Simulation summary

Formula & Symmetry & expt. & Functional & Remark & Result \\
\hline
BaIrO3 & Pm-3m & BaIrO3 (3C): Debye temperature 335 K (calorimetric, low-temperature specific heat) & GGA-PBEsol & - & longitudinal sound speed cl 5.38 km s⁻¹; vT 2.73 km s⁻¹; Debye temperature (ΘD) 389 K \\
non-crystalline Si-Al-Zr-B-O-N (cation ratio Si:Al:Zr:B = 61:15:13:11, N/(N+O) = 0.45) & - & - & r2SCAN+rVV10 & a learned potential made the glass & speed of sound (longitudinal) 7.43 km s⁻¹; transverse sound velocity vt 4.16 km s⁻¹ \\
amorphous B56La37Si7 oxynitride with 30% N & - & - & r2SCAN+rVV10 & a learned potential made the glass & speed of sound (longitudinal) 4.96 km s⁻¹; transverse sound velocity vt 2.41 km s⁻¹ \\
non-crystalline SiBOx (Si:B = 82:18) & - & - & r2SCAN+rVV10 & a learned potential made the glass; the cells have voids & speed of sound (longitudinal) 5.50 km s⁻¹; transverse sound velocity vt 3.27 km s⁻¹ \\
B20 PdGa & - & - & GGA-PBEsol & - & longitudinal sound speed cl 4.84 km s⁻¹; vT 2.44 km s⁻¹; Debye temperature (ΘD) 333 K \\
fluorite-type lutetium dihydride & No. 225 & Debye temperature 361 K & LAK & - & longitudinal sound speed cl 4.46 km s⁻¹; vT 2.62 km s⁻¹; Debye temperature (ΘD) 389 K \\
La3Te4 & I-43d & Debye temperature 205 K (calorimetric, low-temperature heat capacity) & PBE+D3 & - & longitudinal sound speed cl 3.68 km s⁻¹; vT 2.01 km s⁻¹; Debye temperature (ΘD) 212 K \\
rock-salt europium sulfide & - & Debye temperature 262 K (cubic) & vdW-DF-cx & - & longitudinal sound speed cl 4.29 km s⁻¹; vT 2.60 km s⁻¹; Debye temperature (ΘD) 290 K \\
amorphous B37Si32Y31 oxide & - & - & r2SCAN+rVV10 & a learned potential made the glass & speed of sound (longitudinal) 5.45 km s⁻¹; transverse sound velocity vt 2.91 km s⁻¹ \\
YAG garnet & - & longitudinal speed of sound 8.6 km/s (garnet, single crystal), transverse speed of sound 5.03 km/s (garnet, single crystal), Debye temperature 750 K (single crystal) & SCAN & - & longitudinal sound speed cl 8.64 km s⁻¹; vT 5.00 km s⁻¹; Debye temperature (ΘD) 748 K \\